Computed values

Formula; Space group; Case; experiment; Functional; Result
MnY2O4; Pbam, orthorhombic; -; -; r²SCAN; mean atomic volume 12.8 A^3/atom
rock-salt BaSe; -; +2% biaxial strain in the (001) plane; unstrained BaSe (NaCl type, Fm-3m): smallest direct gap 3.66 eV (single crystal, 2 K, direct gap at X point); HSE06@PBE; computed E_g^dir 2.981 eV
Gd3OsC4; Immm; -; -; r²SCAN; "crystallographic density D_x 10.29 g/cm³; formation energy with respect to competing phases 132 meV/atom; atomisation energy per atom 6.60 eV/atom; Fermi-level density of states 0.39 per eV per atom"
In2MgS4; P3m1, trigonal; -; -; r2SCAN+rVV10; ΔH_f -0.96 eV/atom
Zn2MgTe3; Imm2, orthorhombic; (100) slab, 10.9 Å film; -; r²SCAN; "average nearest-neighbor distance 2.638 angstrom; slab thickness between the outermost nuclei 9.287 angstrom; shortest interatomic contact 2.578 angstrom"
rock-salt PbS; -; started as rocksalt; shear modulus 34.3 GPa (isotropic-solid value), Young's modulus 71.5 GPa (galena), C11 127 GPa (rock salt, 300 K), C12 28.9 GPa (galena, 298 K), C44 25 GPa (single crystal), Poisson's ratio 0.28 (300 K, ultrasonic pulse-echo); PET-OMAD-S (machine-learned potential); "arithmetic mean of the Voigt and Reuss shear moduli 25.23 GPa; Young's modulus E in the Hill approximation 65.36 GPa; elastic constant C11 136.2 GPa; elastic constant C12 11.69 GPa; elastic constant C44 12.34 GPa; ν (Hill average) 0.295"
Mg7Sr2As6; P-3m1, trigonal; -; -; HSE; computed band gap E_g 1.70 eV
wurtzite BN; -; -; BN (F-43m): volume 5.91 Å³/atom (diffraction); SevenNet-0 (machine-learned potential); mean atomic volume 6.0 A^3/atom
Sn3Cd5Rh8; Pm-3m, cubic; -; -; r²SCAN; ΔH_f -0.37 eV/atom
CoGeF8; P-43m, cubic; -; -; r2SCAN+U; computed band gap E_g 2.68 eV
Be2NaKF6; C2/c, monoclinic; -; -; r2SCAN+rVV10; ΔH_f -3.39 eV/atom
Ca3UN4; I4/mmm; -; -; r2SCAN+rVV10; "crystallographic density D_x 5.90 g/cm³; formation energy with respect to competing phases 12 meV/atom; atomisation energy per atom 5.53 eV/atom"
Sc2CuKTe4; P2/m, monoclinic; -; -; r²SCAN; "crystallographic density D_x 5.03 g/cm³; formation energy with respect to competing phases 17 meV/atom; atomisation energy per atom 3.93 eV/atom"
MoSe2; -; nanosheet; -; HSE; electron affinity (EA) 3.84 eV
RbNbTe2; P63/mmc; -; -; GGA-PBE; mean atomic volume 29.9 A^3/atom
CuAl7As8; F-43m; (111) surface; -; r²SCAN; surface energy per unit area 0.97 J/m²
SbOBr; P4/nmm, tetragonal; -; -; r2SCAN, averaged at 300 K; ⟨m_h*⟩ 0.81 m_0
AuCaSb; P63mc, hexagonal; -; -; r2SCAN+rVV10; "crystallographic density D_x 8.15 g/cm³; atomisation energy per atom 3.85 eV/atom; Fermi-level density of states 0.02 per eV per atom"
hexagonal Rb3Bi; P63/mmc; -; -; r2SCAN+rVV10; ΔH_f -0.48 eV/atom
Au2La; I4/mmm, tetragonal; -; -; r²SCAN; ΔH_f -0.84 eV/atom
AcKPo2; P4/mmm, tetragonal; -; -; r2SCAN+rVV10; mean atomic volume 38.3 A^3/atom
spinel Ti2CuS4; -; -; -; r²SCAN; "highest magnetic moment on any atom 0.31 μ_B; μ_0M 0.07 T; abs(P(E_F)) 55 %; min(E_non-FM) − E_FM 6.9 meV per magnetic atom"
AlMnTcLu; F-43m, cubic; -; -; GGA-PBE; "crystallographic density D_x 8.88 g/cm³; formation energy with respect to competing phases 242 meV/atom; atomisation energy per atom 4.65 eV/atom; Fermi-level density of states 1.42 per eV per atom"
FeCsF3; C2/c, monoclinic; double counting: following, kelvin: 600; -; PBEsol+DMFT at 600 K; magnetic-ion character at the poorer band edge in DMFT, set to 0 if gapless or if a wide band determines the gap 91 %